Simulation summary

Formula; Space group; Theory; Remark; Formation enthalpy [eV/atom]; experimental value
Cu₆InGe; #25; r2SCAN; -; 0.0; -
Li₂NbAsO₆; #148; optPBE-vdW; -; -2.2; -
Sb₃GaS₄Te₂; #8; SevenNet-0 (machine-learned potential); -; -0.2; -
TiV₃Mn₆Fe₈Si₆; #47; r2SCAN; -; -0.3; -
Y₈IrZn₂; #12; r2SCAN; -; -0.3; -
CsKUBr6; F-43m; PBEsol; -; -1.7; -
Ti₄RuCu₃; #99; MACE-MPA-0 (machine-learned potential); -; -0.2; -
NaTaO₂; #194; r2SCAN; -; -2.5; -
NbWAl2Rh2; Imm2; r2SCAN+rVV10; doubtful: it includes the strain energy of another functional's geometry; -0.4; -
Ru₂CoNi₂Al₅; #99; MACE-MPA-0 (machine-learned potential); -; -0.7; -
AlB2-type MgB₂; -; r2SCAN; -; -0.2; formation enthalpy = -55.66 kJ/mol (calorimetry)
Cs₆Rb₂HfSnO₈; #1; r2SCAN; -; -1.9; -
ScZrGa₄; #44; r2SCAN; -; -0.6; -
tolbachite (CuCl₂); -; rVV10; -; -0.7; formation enthalpy = -220.1 kJ/mol (298 K)
Li₃Mg₅GeBi₃; #160; r2SCAN+rVV10; -; -0.5; -
La₅OsSe₄; #87; rMS-RPBEl; doubtful: it includes the strain energy of another functional's geometry; -1.6; -
Mg₈CuZn₄; #87; r2SCAN; -; 0.0; -
Mg2Pb; Fm-3m; r2SCAN+D3(BJ); doubtful: it includes the strain energy of another functional's geometry; -0.2; formation enthalpy = -52.72 kJ/mol (antifluorite, 300 K)
Sr₃FeTiO₇; #41; r2SCAN+U; -; -2.9; -
CaHf2Pd3; P4/mmm; r2SCAN; -; -0.7; -
Nb₅Pt₄Au; #123; r2SCAN; -; -0.6; -
BaLaPtTe₃; #63; r2SCAN+rVV10; -; -1.5; -
C5H5CuIN3O2; P21/c; r2SCAN+rVV10; -; -0.1; -
RbLi₂BO₃; #62; r2SCAN+rVV10; -; -2.4; -